Computed values

formula  space group  system  method  remark  result  measured
GaYbSi  P-6m2  -  r²SCAN  -  average volume per atom 20 Å3/atom  -
P2TeO4F6  Fdd2  -  r²SCAN  -  average volume per atom 17 Å3/atom  -
YbTlCl3  Pnma  -  HSE06  -  calculated bandgap 2.6 eV  -
OsMg2LiH5  I4mm  -  HSE06  -  calculated smallest direct gap 2.92 eV  -
AgSrBaSb  F-43m  -  HSE06  -  calculated smallest direct gap 0.87 eV  -
Al2Ga3Sc3O12  Ia-3d  -  PBEsol  -  theoretical density 4.76 g/cc  -
Sn3Sc  Cmcm  wavelength: 633, thickness: 10  PBEsol  -  colour coordinate b* 2; chroma in the L*a*b* color space 3; solar absorptance of a flat surface 30 %; light transmittance τv of a layer of thickness 10 nm under daylight illumination 17 %; hyperbolic bandwidth 0.00 eV; absolute reflectance anisotropy between polarizations at 633 nm 7 points  -
alpha-ZnP2O6  C2/c  -  r2SCAN+rVV10  -  calculated smallest direct gap 5.76 eV  -
CoLi2S2  I212121  -  r²SCAN  -  maximum altermagnetic spin splitting 0.22 eV; average altermagnetic spin splitting 0.042 eV; energy gain of the most stable altermagnetic configuration over the lowest non-altermagnetic one 12.4 meV per magnetic atom  -
IrFeSeCl5  P-1  -  r2SCAN+U+rVV10  the magnetic order is undecided  largest atom-resolved magnetic moment 3.55 μB; saturation magnetisation μ_0M_s 0.00 T; ferromagnetic stabilization energy relative to the lowest competing magnetic order 0.0 meV per magnetic atom  -
Sn5SbAs6  Cm  +0.5% biaxial strain in the (100) plane  vdW-DF-cx  doubtful: it includes the strain energy of another functional's geometry  elastic strain energy 2.200 meV/atom  -
ZnGa2SiP4  I-42m  -  r²SCAN  -  electronic part of the relative permittivity (εel) 9.42  -
TiRuNiAl  P4mm  -  PBE  -  density of states within about 0.2 eV of the Fermi energy 0.391 states/eV per atom; average band velocity magnitude at EF 3.551 10⁵ m/s  -
BaBeSi2O6  P1  -  r²SCAN  -  magnetic moment per atom 0.0 μB/atom  -
spinel MgRh2O4  Fd-3m  -  PBEsol  -  orientationally averaged effective hole mass (harmonic average) 2.809 m0  -
rutile ZnF2  P42/mnm  at 12 GPa  PBEsol  -  min. optical phonon freq. at Γ (imag. as negative) -86.24 cm-1  -
Nd4N3S  Pm-3m  -  PBEsol, at 300 K with vibrations  -  mean atomic volume at T = 300 K from the PBEsol functional with lattice vibrations 18.66 Å3/atom  -
TiTaC2  P4/mmm  -  r²SCAN  -  resistivity ρ at 300 K 15 uOhm cm  -
TaBO4  I41/amd  -  r²SCAN  -  electronic part of the relative permittivity (εel) 4.78; lowest optical phonon frequency ω_opt(Γ) 162 cm-1; highest phonon frequency at Γ with the non-analytical term correction 1164 cm-1  -
FeYBr  P-3m1  -  PBEsol+DMFT at 600 K, paramagnetic  -  m*/m_DFT from DMFT 1.7; DMFT Sommerfeld coefficient per mole of formula units 13.1 mJ/(mol K²); largest instantaneous local magnetic moment along one axis from DMFT 1.88 μB; largest long-time local moment (z component, paramagnetic DMFT) 0.7 μB; gap in the paramagnetic DMFT spectral function 0.0 eV  -
Zn2BaKSb4  P4mm  -  r2SCAN+rVV10  -  E_f -0.5 eV atom⁻¹  -
beta-Pd3Mg  Pm-3m  -  phonons alone in r2SCAN, at 300 K  -  r2SCAN electron mean free path at 300 K 15.0 nm  -
Co2EuLaO6  Pmn21  -  r²SCAN  -  theoretical density 7.72 g/cc; cohesive energy per atom 5.66 eV atom⁻¹  -
NbHfC2  R-3m  -  r²SCAN  -  min. optical phonon freq. at Γ (imag. as negative) 143.8 cm-1  -
BAlN2  Pmc21  -  HSE06@PBE  -  calculated smallest valence-to-conduction band gap at the same k-point 6.095 eV  -
MnVO4  P21/c  -  r²SCAN  -  largest atom-resolved magnetic moment 2.65 μB; saturation magnetisation μ_0M_s 0.81 T; absolute spin polarisation at the Fermi level 100 %; ferromagnetic stabilization energy relative to the lowest competing magnetic order 5.7 meV per magnetic atom  -
alpha-HfNBr  -  -  HSEsol  -  average volume per atom 22 Å3/atom  volume 21.12 Å³/atom (diffraction)
ThNiAs2  P4/nmm  -  r²SCAN  the magnetic order is undecided  magnetic moment per atom 0.1 μB/atom  -
Mg2BaO3  Immm  -  r²SCAN  -  E_f -2.9 eV atom⁻¹  -
YBO3  Pnma  -  r²SCAN  -  theoretical density 4.59 g/cc; formation energy ΔEcp relative to the most competing phases 61 meV/atom; cohesive energy per atom 7.08 eV atom⁻¹  -
KGeI3  P21  -  r2SCAN+rVV10  -  E_f -0.9 eV atom⁻¹  -
NaBi(CO3)2  Pmc21  -  HSE06  -  average volume per atom 12 Å3/atom  -